DFT results

According to HSE06+D3, Na$_{5}$CuSb$_{2}$ (Pmma) has a volume per atom of 22.5 A^3/atom.
According to r²SCAN, D0a NbPt$_{3}$ has a volume per atom of 15.6 A^3/atom. Experimentally, NbPt3 (P21/m) has a volume of 15.35 Å³/atom (diffraction).
At the r²SCAN level, a random alloy of In2O2.938Se0.062 (Ia-3) shows a volume per atom of 13.3 A^3/atom.
At the r²SCAN level, ScSe2 (Pnma) shows a volume per atom of 25.2 A^3/atom.